First-principles data

Crystal & Space group & System & observed & Method & Remark & Result \\
\hline
Rh₅Ti₆V & Immm & - & - & r²SCAN & - & absorption cross section per particle volume (C_abs/V) for a small sphere immersed in water, 400 to 700 nm 14 μm²/μm³; absorption cross section per particle volume (C_abs/V) for a small sphere immersed in water, 700 to 1350 nm 3.4 μm²/μm³ \\
MgRb₂Sb₂Tl & Ibam & - & - & r²SCAN+rVV10 & - & Vzz at the Rb nucleus -0.70 ×10²¹ V/m²; Rb-site field-gradient asymmetry parameter 0.28; size of the Rb NMR quadrupolar coupling CQ 2.25 MHz; highest nuclear quadrupole resonance frequency of rubidium 1.14 MHz; Vzz at the Mg nucleus 0.31 ×10²¹ V/m²; Mg-site field-gradient asymmetry parameter 0.12 \\
AgIn₂NaTe₄ & I4̄2m & Sn at the In position, 1 in 10 & - & BEEF-vdW & - & calculated energy separation between the highest filled and lowest empty states 0.000 eV \\
HfS₂Sn & R3̄m & - & - & r²SCAN & - & interband part of Im ε(ω) at a photon energy of 0.5 eV 14; interband part of Im ε(ω) at a photon energy of 0.75 eV 17; interband part of Im ε(ω) at a photon energy of 1 eV 9.9; interband part of Im ε(ω) at a photon energy of 1.25 eV 9.2; interband part of Im ε(ω) at a photon energy of 1.5 eV 9.5; interband part of Im ε(ω) at a photon energy of 2 eV 6.5 \\
H₅MnZn₂ & Imm2 & - & - & r²SCAN & - & mh* along a 1.3 m_e; hole effective mass along b 5.7 m_e; c-axis hole effective mass 6.6 m_e \\
fibrous red phosphorus & P1̄ & substitutional S, site 2i at 0.29 0.37 0.33 & - & r²SCAN+rVV10 with HSE06 band edges & - & (+/0) level relative to the valence band maximum 0.78 eV; (+/0) level's depth below the conduction band minimum 1.56 eV; (0/-) level relative to the valence band maximum 1.74 eV; (0/-) level's depth below the conduction band minimum 0.61 eV \\
Cs2Th(SH)2S2 & P-1 & - & - & r²SCAN+rVV10 & - & m*_DOS (electrons) 1.4 m_e; effective density of states in the conduction band at 300 K 4e+19 cm⁻³; energy of the next conduction band above the lowest one 0.63 eV; effective hole mass 1.1 m_e; DOS effective mass m*_DOS (holes) 3.8 m_e; valence-band effective DOS at 300 K 1.8e+20 cm⁻³ \\
rock-salt lead selenide & - & - & formation enthalpy = -0.5144 eV/atom (powder, oxide-melt solution calorimetry) & vdW-DF3-opt2 & - & ΔHf -0.56 eV atom⁻¹ \\
NdFe4B4 & P42/n & - & NdFe4B4 (phase not stated): saturation moment per atom = 0.189 μB (4.2 K, magnetisation in 1.8 T) & r²SCAN & 4f moments left out & magnetization M 0.00 μB per atom \\
hexagonal Ta₃AlC₂(0001) with a L21 Co₂MnAl(111) overlayer & - & - & - & r²SCAN+rVV10 & - & W_sep 4.70 J/m^2; d_min (film–substrate) 2.33 Å; contact potential Vc 0.0730 eV \\
Cl₆Na₂SnZn & R3 & on the lattice of Na2CdSnCl6 & - & DD-r²SCANH & - & calculated Eg 4.73 eV \\
C₄Pb₅Si & R3m & - & - & MS-PBEl & - & calculated Eg 0.00 eV \\
CPuRu₃ & Pm3̄m & - & - & r²SCAN & - & largest local spin moment inside an integration sphere 4.21 Bohr magnetons \\
Fe₀.₅Mn₀.₅SiO₃ & P2₁/c & substitutionally disordered alloy & - & HSE & - & calculated Eg 3.30 eV \\
As₃Ca₃Ga & Pnma & - & - & HSE & - & calculated Eg 1.03 eV \\
Sc₂Zn₂Zr₃ & R3m & - & - & r²SCAN & - & CIE 1976 lightness 82; CIELAB red-green coordinate a* -3; CIE 1976 b* coordinate 3; colour coordinate C* (CIELAB) 5 \\
orthorhombic germanium monosulfide & Pnma & - & - & r²SCAN+rVV10 & - & specific heat c at T = 300 K 0.444 J/(g K) \\
cubic Li₂Se(111) deposited on rhombohedral Ga₂O₃(0001) & - & - & - & r²SCAN+rVV10 with HSE06 band edges & - & valence band lineup (Li₂Se measured from Ga₂O₃) 1.78 eV; conduction band lineup (Li₂Se measured from Ga₂O₃) 0.826 eV \\
CaF₆Na₂Pb & R3 & - & - & r²SCAN & - & calculated direct band gap with SOC 4.87 eV \\
CuP₂O₆ (copper metaphosphate) & C2/c & - & - & r²SCAN & - & ΔHf -1.94 eV atom⁻¹ \\
Na₈P₄V & Fd3̄m & - & - & r²SCAN & - & ħω_p 0.95 eV; root mean square (RMS) electron velocity on the Fermi surface 2.14 ×10⁵ m/s; ρλ 120 ×10⁻¹⁶ Ω m²; transport spin polarization Pt 100 % \\
chalcopyrite CuAlSe2 & I-42d & Pd substituting for Al, 1 in 10 & undoped CuAlSe2 (chalcopyrite, I-42d): band gap = 2.7 eV (direct) & HSEsol & - & calculated largest eigenvalue gap in the neighborhood of the Fermi level 1.180 eV \\
AsCrMnO₆ & P4₂nm & - & - & r²SCAN+U & - & relative change in cell parameter a (%) for a relative volume change of 1% 0.38; Δc/c0 in percent at a ΔV/V0 of 1% 0.24 \\
C₆H₈BaO₁₀S₂ & P1̄ & - & - & r²SCAN+rVV10 & - & formation energy relative to the convex hull 148 meV per atom; atomization energy per atom 4.81 eV atom⁻¹; crystal density 2.57 g/cm³ \\